Computed values

Formula  Space group  System  Theory  Cell volume per atom [Å³/atom]  measured
Fe4Pd15Cu intermetallic  P4/mmm  -  DFT (r2SCAN)  14.3  -
cesium silver ruthenium chloride Cs2AgRuCl6  Fm-3m  -  r2SCAN+rVV10  26.1  -
rubidium potassium iron oxide RbKFeO3  P-1  -  r2SCAN+U  16.2  -
Ag8Cu intermetallic  C2/m  (100)-plane biaxial strain: +1.5%  PET-OMat-S (machine-learned potential)  17.4  -
Zr3Cu5  C2/c  -  DFT (r2SCAN)  15.6  -
potassium gold antimonide K3Au3Sb2  R-3m  -  r2SCAN+rVV10  29.4  volume = 29.83 Å³/atom (diffraction)
cesium calcium protactinium selenide Cs3Ca2PaSe6  C2/m  -  r2SCAN+rVV10  32.8  -
Mg6Ni intermetallic  P-1  -  DFT (r2SCAN)  19.5  -
V2Co3Rh3 intermetallic  R-3m  1/1 SL  DFT (PBEsol)  12.0  -
Sr2YbAmO6  P21/c  -  DFT (r2SCAN)  14.8  -
FeCo2 intermetallic  P-3m1  -  DFT (PBEsol)  10.8  -
K2Cd2AsI3  P-4m2  -  r2SCAN+rVV10  36.3  -